Computed values

Q: What does PET-OMAD-S (machine-learned potential) give for AlMoRu₂ [Fm3̄m] (remark: without LO-TO splitting)?
A: The top zone-centre optical mode is 310 cm^-1.

Task: estimate the GGA-PBE result for MgCl2 [R-3m] (no spin).
Answer: ρ_calc 1.99 g/cc and atomisation energy per atom 3.36 eV/atom
When MgCl2 (chloromagnesite, R-3m) is measured, the density is 2.325 g/cm³.

Q: What does G0W0 from r2SCAN give for CdP₂Si [Pca2₁] (start: r²SCAN)?
A: The minimum direct G0W0 band gap (r2SCAN starting point) is 2.36 eV and the energy of the minimum direct gap above Eg in r²SCAN-based G₀W₀ is 0.00 eV.
Measurements on CdP2Si (chalcopyrite, I-42d) find a smallest direct gap of 2.75 eV (300 K, A, B, C transitions unresolved, electroreflectance).

Q: What does r²SCAN give for AsBaFeH [P4/nmm]?
A: The cell volume per atom is 20.6 Å³ per atom.

Q: What does GGA-PBEsol give for TeZn (under an applied pressure of 1 GPa)?
A: The bulk modulus K is 55 GPa.
Experiment gives TeZn (F-43m) at ambient pressure a bulk modulus of 51 GPa.

Task: estimate the revPBE+D3(BJ) result for AlAs₃Ga₂ [I4̄m2].
Answer: calculated lowest direct bandgap 0.917 eV

Q: What does HSE give for AgKO [Cmcm]?
A: The calculated bandgap is 2.10 eV.

Task: estimate the B3LYP-D3(BJ) energies with OrbMol vibrations in transition-state theory and a hole-coating simulation result for methyltris(dimethylamino)silane (350 °C).
Answer: log10 of the fractional coverage of the slower surface -7.84

Q: What does DD-r2SCANH with spin-orbit coupling give for AgCs₃O [P6₃/mmc]?
A: The calculated bandgap is 2.84 eV.

Task: estimate the rev-vdW-DF2 result for ceria (CeO₂) (under an applied pressure of 4 GPa).
Answer: cell volume per atom 13.3 Å³ per atom
In experiments on CeO2 (Fm-3m) at ambient pressure, the volume is 13.18 Å³/atom (298 K, diffraction).

Task: estimate the r²SCAN result for KPZn [P6̄m2].
Answer: ρ_calc 3.09 g/cc, energy relative to competing phases 7 meV/atom and atomisation energy per atom 2.49 eV/atom

Q: What does HSE give for MnTe [P4/nmm]?
A: The calculated bandgap is 2.12 eV.
Experiment gives MnTe (NiAs type, P63/mmc) a band gap of 1.3 eV.

Task: estimate the GGA-PBEsol result for rock salt BaS [Fm3̄m] (-1.6% (110) biaxial strain).
Answer: total (electronic + ionic) dielectric constant 14.1
Experiment gives unstrained BaS (Fm-3m) a static permittivity of 11.3.

Task: estimate the revPBE+D3(BJ) result for zinc-blende CdTe [F-43m] (+3% biaxial strain in the (001) plane).
Answer: strain-induced change in total energy 5.960 meV/atom and avg. in-plane stress (+ = tension) 0.905 GPa

Task: estimate the PET-OMAD-S (machine-learned potential) result for BaSi [Cmcm].
Answer: lowest zone-centre optic mode frequency (negative when imaginary) 62.71 cm^-1

Q: What does GGA-PBEsol give for MgCu2-type Al₂Lu (remark: without LO-TO splitting)?
A: The top zone-centre optical mode is 431 cm^-1.